First-principles data

zinc diarsenide in I4122, tetragonal was studied in hybrid DFT (HSE06), where its calculated widest gap near the Fermi level equals 1.086 eV and its calculated gap between filled and empty levels equals 1.086 eV. As measured, ZnAs2 (P21/c) has a band gap of 0.9 eV (298 K).

Fr2AsOF5 in I4mm, tetragonal was studied in v2-sregTM, where its calculated widest gap near the Fermi level equals 3.528 eV and its calculated gap between filled and empty levels equals 3.528 eV.

PbSrBa2Se4 in P2/m, monoclinic was studied in evGW0@r2SCAN, where its calculated widest gap near the Fermi level equals 3.364 eV and its calculated gap between filled and empty levels equals 3.364 eV.

Within WC, a Rh atom occupying a Si lattice site (Rh_Si) in Si2CN4 in Aea2, orthorhombic (x_Rh = 12.5%) is found to have a calculated widest gap near the Fermi level of 1.418 eV and a calculated gap between filled and empty levels of 0.092 eV.

Within PBE0, beryllia in Pm-3n, cubic is found to have a calculated widest gap near the Fermi level of 7.815 eV and a calculated gap between filled and empty levels of 7.815 eV. Experimentally, BeO (adamantine) has a band gap of 10.5 eV (300 K).

Within DFT (r2SCAN), neutral antisite Ba on the Pb sublattice (Ba_Pb) in PbBaCl4 in P4/mmm, tetragonal (periodic cell with 24 atoms) is found to have a calculated widest gap near the Fermi level of 4.181 eV and a calculated gap between filled and empty levels of 4.181 eV.

Si substituting for Ga in GaS2 in P-1 (1 in 12) was studied in DFT-LDA, where its calculated widest gap near the Fermi level equals 0.512 eV and its calculated gap between filled and empty levels equals 0.000 eV.

Within DFT (r2SCAN), MgAgP in F-43m is found to have a calculated widest gap near the Fermi level of 0.460 eV and a calculated gap between filled and empty levels of 0.460 eV.

VHfBr6 in P-31m, trigonal was studied in r2SCAN0, where its calculated widest gap near the Fermi level equals 3.495 eV, its calculated gap between filled and empty levels equals 3.495 eV and its largest spin moment on one atom equals 2.625 μB.

Cd3In2O6 in R3m was studied in DSH, where its calculated widest gap near the Fermi level equals 2.080 eV and its calculated gap between filled and empty levels equals 2.080 eV.

Neutral antisite Cd on the I sublattice (Cd_I) (3-fold site) in CdSb6S8I4 in P-1, triclinic (periodic cell with 38 atoms) was studied in hybrid DFT (HSE06), where its calculated widest gap near the Fermi level equals 1.002 eV and its calculated gap between filled and empty levels equals 0.000 eV.

Within hybrid DFT (HSE06), a Re atom occupying a Ge lattice site (Re_Ge) in Ag2GeS3 in Cm, monoclinic (1 out of 6) is found to have a calculated widest gap near the Fermi level of 0.979 eV, a calculated gap between filled and empty levels of 0.979 eV, a net spin moment of the cell of 1 μB and a largest spin moment on one atom of 0.535 μB. Experiment gives undoped Ag2GeS3 (Cmc21) a band gap of 2.04 eV (powder, UV-vis diffuse reflectance).

Within HISS, Ca substituting for Ga (site 2 of 2) in SrGa4O7 in C2/c (1 in 8) (remark: doubtful) is found to have a calculated widest gap near the Fermi level of 3.064 eV.

A Tl atom occupying a Hg lattice site (Tl_Hg) in ZnHgMgSe3 in P3m1, trigonal (1 out of 4) was studied in hybrid DFT (HSE06) (remark: doubtful), where its calculated widest gap near the Fermi level equals 0.538 eV, its net spin moment of the cell equals 0.500 μB and its largest spin moment on one atom equals 0.115 μB.

Within DFT (r2SCAN), scandium(III) telluride in C2/m, monoclinic is found to have a calculated widest gap near the Fermi level of 0.306 eV and a calculated gap between filled and empty levels of 0.306 eV.

W2Mo2S5Te3 in P3m1 was studied in PBEsol0, where its calculated widest gap near the Fermi level equals 0.766 eV and its calculated gap between filled and empty levels equals 0.766 eV.

A Ga atom occupying a Cd lattice site (Ga_Cd) (site 4 of 4) in HgCd4SeTe4 in P1, triclinic (1 out of 12) was studied in DFT (r2SCAN), where its calculated widest gap near the Fermi level equals 0.490 eV and its calculated gap between filled and empty levels equals 0.000 eV.

Neutral antisite B on the As sublattice (B_As) in GaBPAs in R3m, rhombohedral (biaxially strained by -1.2% in the (0001) plane (ordered-cell indices), supercell of 28 atoms) was studied in hybrid DFT (HSE06), where its calculated widest gap near the Fermi level equals 0.950 eV and its calculated gap between filled and empty levels equals 0.000 eV.

GaLuB2O5N in P1, triclinic (closely spaced impurity pair) was studied in HISS, where its calculated widest gap near the Fermi level equals 3.586 eV, its calculated gap between filled and empty levels equals 3.586 eV, its net spin moment of the cell equals 2 μB and its largest spin moment on one atom equals 0.569 μB.

chalcopyrite silver aluminum disulfide in I-42d, tetragonal was studied in DD-RSH-CAM, where its calculated widest gap near the Fermi level equals 3.795 eV and its calculated gap between filled and empty levels equals 3.795 eV. Measurements on AgAlS2 (I-42d) find a band gap of 3.19 eV (single crystal, 300 K, thermoreflectance).

A Se atom occupying a S lattice site (Se_S) in a sheet of BiInS (1 out of 12) was studied in HISS, where its calculated widest gap near the Fermi level equals 2.175 eV and its calculated gap between filled and empty levels equals 2.175 eV.

Within DFT (r2SCAN), a Te atom occupying a Se lattice site (Te_Se) (site 5 of 5) in Zn5MgSSe5 in Pm, monoclinic (1 out of 10) is found to have a calculated widest gap near the Fermi level of 1.843 eV and a calculated gap between filled and empty levels of 1.843 eV.

Within hybrid DFT (HSE06), Ga substituting for Ge (site 4 of 6) in SnGe3Si in Cm (1 in 18) is found to have a calculated widest gap near the Fermi level of 0.568 eV and a calculated gap between filled and empty levels of 0.000 eV.

Within DFT (r2SCAN), NiLa2GeO6 in C2/m, monoclinic (remark: not the ground state) is found to have a calculated widest gap near the Fermi level of 2.269 eV and a calculated gap between filled and empty levels of 2.269 eV.

A Si atom occupying a Mg lattice site (Si_Mg) in wolframite-type magnesium molybdate (x_Si = 12.5%) was studied in DD-r2SCANH (remark: doubtful), where its calculated widest gap near the Fermi level equals 2.418 eV. In experiments on undoped MgMoO4 (C2/m), the band gap is 4.97 eV (single crystal, optical absorption edge).

Neutral antisite S on the Se sublattice (S_Se) (next to 2 Hf and 1 Zr) in a sheet of ZrHf2S2Se4 (periodic cell with 27 atoms) was studied in hybrid DFT (HSE06), where its calculated widest gap near the Fermi level equals 1.568 eV and its calculated gap between filled and empty levels equals 1.568 eV.

Within rVV10, a neutral S monovacancy (V_S) (site 1 of 5) in Hf4S5Se3 in P3m1, trigonal (periodic cell with 36 atoms) (remark: doubtful) is found to have a calculated widest gap near the Fermi level of 0.381 eV.

beryllium diphosphide in C2/c, monoclinic was studied in DD-RSH-CAM, where its calculated widest gap near the Fermi level equals 1.597 eV and its calculated gap between filled and empty levels equals 1.597 eV.

A Se atom occupying a S lattice site (Se_S) (site 2 of 4) in ZnAg2SiS4 in Pc, monoclinic (1 out of 16) was studied in WC, where its calculated widest gap near the Fermi level equals 1.518 eV and its calculated gap between filled and empty levels equals 1.518 eV. In experiments on undoped ZnAg2SiS4 (Pc), the optical gap is 3.28 eV (at an unstated temperature, by diffuse reflectance spectroscopy).

A neutral Se monovacancy (V_Se) (site 2 of 5) in GaIn7Se5S3 in P3m1, trigonal (periodic cell with 48 atoms) was studied in r2SCAN+rVV10, where its calculated widest gap near the Fermi level equals 0.831 eV and its calculated gap between filled and empty levels equals 0.831 eV.

Within TASK, Pt substituting for Cd in zinc-blende CdS in F-43m (1 in 16) (remark: doubtful) is found to have a calculated widest gap near the Fermi level of 1.014 eV. When undoped CdS (sphalerite, F-43m) is measured, the band gap is 2.42 eV (298 K).

Cd2HgSe2Te in Imm2 was studied in r2SCAN+D4, where its calculated widest gap near the Fermi level equals 0.332 eV and its calculated gap between filled and empty levels equals 0.332 eV.